DFT results

crystal & space group & functional & bulk modulus [GPa] & experiment \\
\hline
VSi2 & Fddd & DFT-r2SCAN & 185 & VSi2 (P6222): bulk modulus 167.2 GPa (single crystal, Hill average of measured single-crystal elastic constants) \\
cubic Sc4Ga6Al7 & Im-3m, #229 & DFT-r2SCAN & 88 & - \\
monoclinic PbNd2Si2Se8 & C2/c, #15 & r2SCAN+rVV10 & 41 & - \\
tetragonal Rb2MnCl5Br & I4mm, #107 & MACE-MPA-0 (machine-learned potential) & 12 & - \\